## KRb₂HTe (P4/mmm)
HSE06 results
calculated bandgap energy: 3.26 eV

## SiO₂ (I4̄2d)
HSE06 results
calculated bandgap energy: 7.88 eV
experiment: SiO2 (amorphous): band gap 8.9 eV (approximate)

## SnAg₂S₂Te (Cmc2₁), uniaxial [100] strain of +1.5%, laterally clamped
HSE06 results
calculated bandgap energy: 1.20 eV

## UThBa₂S₆ (P2₁/c)
HSE06 results
calculated bandgap energy: 2.61 eV

## GeClBr (Pnma)
HSE06 results
calculated bandgap energy: 3.61 eV

## Ag₃Ca₂BaO₆ (C2/m), in the BaSr₂Ag₃O₆ lattice
HISS+SOC results
calculated bandgap energy: 0.00 eV

## HgCu₂SiSe₂S₂ (C2)
r²SCAN+rVV10 results
calculated bandgap energy: 0.46 eV

## RuMg₂La₃O₉ (P2₁/c)
HSE06 results
calculated bandgap energy: 2.61 eV

## Ga₂CuLiSe₃S (Cm)
TM results
calculated bandgap energy: 0.85 eV

## YScAl6 (P4/mmm), on the lattice of YScGa6
N12 results
calculated bandgap energy: 0.00 eV

## FeMgBiO₅ (P2₁/c)
HSE06 results
calculated bandgap energy: 2.07 eV

## PtZrS₄ (P2/m)
TPSSh results
calculated bandgap energy: 1.29 eV

## MgKBr₂Cl (P2₁/m)
r²SCAN+rVV10 results
calculated bandgap energy: 4.97 eV

## Sc₃NiI₃ (P2₁/m)
HSE06 results
calculated bandgap energy: 0.00 eV

## VSe₂ (P6₃mc)
PBEsol+DMFT results
calculated bandgap energy: 0.00 eV

## TaSi₂ (C2/m)
revTPSS results
calculated bandgap energy: 0.00 eV
experiment: TaSi2 (P6422): band gap 0 eV (a metal, no gap)

## Pm₂Se₃ (Pnma)
HSE06 results
remark: 4f levels left out
calculated bandgap energy: 0.93 eV

## MoNbSi₂C₄ (P3m1), P3m1 configuration, 40% heteroatomic pairs
WC results
calculated bandgap energy: 0.00 eV

## MoNbKO₆ (P3)
HSE06 results
calculated bandgap energy: 4.71 eV

## SnTe (Pnma)
HSE06 results
calculated bandgap energy: 0.68 eV
experiment: SnTe (rock salt, Fm-3m): band gap 0.18 eV

## Cu₂Mg₂Ba₃P₄ (P3̄m1), in the Ba₃Mg₂Cu₂As₄ lattice
GW (G0W0@r²SCAN) results
calculated bandgap energy: 0.72 eV

## Rh₃Sr₄LiH₁₂ (Im3̄m)
r²SCAN results
calculated bandgap energy: 0.00 eV

## Ti4CoAu3 (P4/mmm)
r²SCAN results
calculated bandgap energy: 0.00 eV

## AlBaSi (P6₃/mmc)
r²SCAN results
calculated bandgap energy: 0.00 eV